Simulation summary

Q: What does r2SCAN give for La3 Mg2 O9 Ta1 in P2₁/c, monoclinic?
A: The shortest Ta–O distance is 1.98 angstrom, the shortest Mg–O distance is 2.02 angstrom and the shortest La–O distance is 2.30 angstrom.

Task: estimate the r²SCAN + spin-orbit coupling result for Ag1 Au3 S2 in R-3m, rhombohedral.
Answer: intrinsic carrier conc. (T = 900 K) 5.5e+15 per cm³

Task: estimate the G0W0 with spin-orbit coupling result for Sr2MgTeO6 in R-3m.
Answer: calculated energy band gap 6.05 eV

Q: What does r2SCAN give for In6 Sc5 in Immm, orthorhombic?
A: The net magnetization is 0.056 T and the P(E_F) is 17 %.

Q: What does r2SCAN give for Ca2PdGa3 in P63/mmc?
A: The mean Bader effective charge Q_B of Ca is 1.32 e, the mean Bader effective charge Q_B of Pd is -1.14 e and the mean Bader effective charge Q_B of Ga is -0.50 e.

Q: What does r²SCAN+rVV10 give for wurtzite cadmium(II) selenide?
A: The C11 is 73.5 GPa, the C12 is 47.0 GPa, the C13 is 40.2 GPa, the C33 is 83.1 GPa and the C44 is 12.1 GPa.
When it is measured, the C11 is 74.1 GPa, the C12 is 45.2 GPa (single crystal, 298 K), the C13 is 39.3 GPa (hexagonal, single crystal, constant electric field), the C33 is 83.6 GPa (hexagonal) and the C44 is 13.15 GPa (single crystal, 300 K).

Q: What does r2SCAN give for Se4 Ti1 V2 in C2/m, monoclinic (at T = 600 K)?
A: The κ_lat (a axis) is 2.5 W m⁻¹ K⁻¹, the lattice thermal conductivity along the b axis is 3.3 W m⁻¹ K⁻¹ and the phonon thermal conductivity parallel to c is 2.2 W m⁻¹ K⁻¹.

Q: What does rVV10 give for karrooite (MgTi2O5) in Cmcm?
A: The orientation-averaged shear modulus G is 71.3 GPa, the isotropic Young's modulus is 187 GPa, the polycrystalline Poisson's ratio ν is 0.309, the elastic stiffness coefficient c11 is 302 GPa, the elastic stiffness coefficient c12 is 146 GPa and the elastic stiffness coefficient c13 is 104 GPa.
Experimentally, MgTi2O5 (Cmcm) has a Young's modulus of 250 GPa (298 K).

Task: estimate the r2SCAN result for Ag1 In1 O4 Pd1 in Imma, orthorhombic (at T = 300 K).
Answer: κ_lat (a axis) 5.1 W m⁻¹ K⁻¹, lattice thermal conductivity along the b axis 4.0 W m⁻¹ K⁻¹ and phonon thermal conductivity parallel to c 2.8 W m⁻¹ K⁻¹

Q: What does vdW-DF-cx give for Ge1 Li4 S6 Si1 in Cm, monoclinic (-1.5% equibiaxial strain in (001))?
A: The strain-induced change in total energy is 1.891 meV/atom and the direction-averaged in-plane stress σ_ip (positive for tension) is -1.024 GPa.

Q: What does HSE06 give for CaNi2O4 in Pnma?
A: The calculated band gap in one spin channel is 3.61 eV.

Task: estimate the r2SCAN result for Al5 Au3 Ca2 in Cmc2₁, orthorhombic.
Answer: mean Bader effective charge Q_B of Ca 1.35 e, mean Bader effective charge Q_B of Au -2.96 e and mean Bader effective charge Q_B of Al 1.24 e

Q: What does r2SCAN give for C2 Hf2 N1 V1 in Imm2, orthorhombic?
A: The mass density is 11.03 g/cc, the mean nearest-neighbour distance is 2.189 angstrom, the lattice constant a is 3.180 angstrom, the b lattice parameter is 4.439 angstrom, the lattice constant c is 9.508 angstrom and the average V-site bond length (6 nearest neighbors) is 2.216 angstrom.

Task: estimate the r²SCAN+U shifted to the HSE06 gap result for F7 Fe4 O1 in Cm, monoclinic.
Answer: calculated optical absorption onset relative to E_g 0.41 eV, photon energy hν at the 10 per micron onset of direct absorption 3.29 eV, 589 nm absorption coefficient due to k-conserving transitions 0.00 per μm and ideal solar conversion efficiency of a 0.5 micron thick PV cell without phonon-assisted absorption 6.6 %

Q: What does r²SCAN + spin-orbit coupling give for Ca4 Se3 Te1 in P2/c, monoclinic?
A: The valence-band split-off energy is 0.58 eV, the valence-band spin splitting Δ_v is 0.00 meV, the valence-band spin-splitting constant is 0.00 eV Å, the conduction band spin-splitting energy is 0.00 meV and the coefficient α of the linear-in-k spin splitting in the conduction band is 0.00 eV Å.

Task: estimate the r2SCAN result for Sc4AgGa3 in P4/mmm.
Answer: mean Bader effective charge Q_B of Sc 1.44 e, mean Bader effective charge Q_B of Ag -1.34 e and mean Bader effective charge Q_B of Ga -1.47 e